How well do first-principles methods describe MoAlB MAB phase (Cmcm)?

Entropy at 300 K
- lab: 53.31 J/(mol K) (standard entropy, layered orthorhombic MoAlB, ceramic, 298 K, relaxation calorimetry)
- calculated, PBEsol: 51.63 J/(K mol MoAlB)
- calculated, PET-OMAD-S (machine-learned potential): 52.02 J/(K mol MoAlB)

Density
- lab: 6.373 g/cm³
- calculated, PBE: 6.32 g/cm³
- calculated, PBEsol: 6.447 g/cm³
- calculated, r2SCAN: 6.41 g/cm³
- calculated, r²SCAN+rVV10: 6.43 g/cm³

Mean speed of sound
- lab: 5.364 km/s (layered orthorhombic MoAlB, ceramic, 300 K, resonant ultrasound spectroscopy)
- calculated, r2SCAN: 5.43 km/s